| compound | conventional cell volume [Å³], experimental |
|---|---|
| NbN (B1 (rock-salt), Fm-3m, 8 atoms per cell) | 84.03 |
| Ti2AlN (P63/mmc, Z = 2, powder, XRD) | 105.3 |
| Sm2SeO2 (P-3m1, Z = 1, diffraction) | 91.8 |
| Na2FeH4C5N6O3 (Pnnm, Z = 4, 100 K, diffraction) | 1131 |